We ran r2SCAN on AgIn$_3$P$_2$Se$_2$ [P$\bar{4}$m2, tetragonal] and found that its band gap's slope at 300 K (by thermal expansion) is -0.06 meV/K, its band gap's zero point shift (by thermal expansion) is -13 meV and its band gap's shift at 300 K (by thermal expansion) is -22 meV. In experiments on YF3 (Pnma), the electronic permittivity is 2.289 (along a, 295 K, polarized infrared reflectance). We ran r2SCAN on orthorhombic YF3 [Pnma] and found that its band gap's slope at 300 K is -2.22 meV/K, its band gap's zero point shift is -1162 meV, its band gap's shift at 300 K is -1565 meV, its band gap's change from 0 to 300 K is -403 meV and its mean electronic permittivity is 2.60. When diamond (carbon) is calculated with r2SCAN, the band gap's slope at 300 K is -0.09 meV/K, the band gap's zero point shift is -365 meV, the band gap's shift at 300 K is -373 meV, the band gap's change from 0 to 300 K is -8 meV and the mean phonon is 122 meV. We ran r2SCAN on PKU-5 (Al4B6O15) and found that its band gap's slope at 300 K (by vibrations at a fixed lattice) is -0.61 meV/K, its band gap's zero point shift (by vibrations at a fixed lattice) is -957 meV and its band gap's shift at 300 K (by vibrations at a fixed lattice) is -1039 meV. When monoclinic barium orthotitanate is calculated with r2SCAN, the band gap's slope at 300 K (by vibrations at a fixed lattice) is -1.23 meV/K, the band gap's zero point shift (by vibrations at a fixed lattice) is -504 meV and the band gap's shift at 300 K (by vibrations at a fixed lattice) is -732 meV. When Zn3MoN4 [Pmn21] is calculated with r2SCAN, the band gap's slope at 300 K (by vibrations at a fixed lattice) is -0.39 meV/K, the band gap's zero point shift (by vibrations at a fixed lattice) is -240 meV and the band gap's shift at 300 K (by vibrations at a fixed lattice) is -307 meV. We ran r2SCAN on BaSi4O9 [P-6c2] and found that its band gap's slope at 300 K is -0.82 meV/K, its band gap's zero point shift is -654 meV, its band gap's shift at 300 K is -799 meV, its band gap's change from 0 to 300 K is -145 meV and its mean electronic permittivity is 2.80.